Calculated properties

- Ca$_{2}$NbVO$_{6}$ [P2$_{1}$/c]: r2SCAN+U B/G ratio 1.83, longitudinal speed of sound 8.19 km/s, shear sound velocity 4.60 km/s, Debye velocity 5.12 km/s, Debye temperature (Θ$_{D}$) 673 K, minimum lattice thermal conductivity 1.9 W/m-K
- VF$_{3}$ [I4$_{1}$/a]: r2SCAN+U Curie temperature T$_{C}$ 60 K, mean-field critical temperature 91 K, Curie-Weiss temperature θ$_{CW}$ 91 K, energy span of the magnon dispersion 32 meV, spin-wave exchange stiffness D 53 meV Å², magnetic exchange stiffness (A$_{ex}$) 0.61 pJ/m
- MnAlBr5 [C2/c]: r2SCAN+U+rVV10 enthalpy of formation -1.18 eV atom⁻¹
- Na$_{2}$GeMoN$_{4}$ [I$\bar{4}$], uniaxially strained by -0.8% along [001]: M06 computed minimum vertical band gap 3.983 eV
- C$_{6}$H$_{4}$Cl$_{2}$N$_{2}$NiO [P2/c]: r2SCAN+rVV10 enthalpy of formation -0.14 eV atom⁻¹
- B2 FeAl: vdW-DF3-opt2 cell volume per atom 11.6 A^3/atom; vs experiment: volume = 12.32 Å³/atom (diffraction)
- (H$_{3}$O)ClO$_{4}$ [P2$_{1}$/c]: r2SCAN+rVV10 shifted to the HSE06 gap n(589 nm, E ⊥ ab) 1.56, refractive index along the b axis at 589 nm 1.59, refractive index along the a axis at 589 nm 1.60
- C12H18Br6 [P-1]: r2SCAN+rVV10 NN C–H separation 1.09 Å, NN C–Br separation 1.97 Å